Reported measurements

As measured, AgC4N3 (Ima2, Z = 4, single crystal, 250 K, single-crystal X-ray diffraction) is found to have a unit-cell volume of 502.3 Å³. As measured, TlPPbS4 (Pnma, Z = 4, 293 K, diffraction) is found to have a unit-cell volume of 701.4 Å³.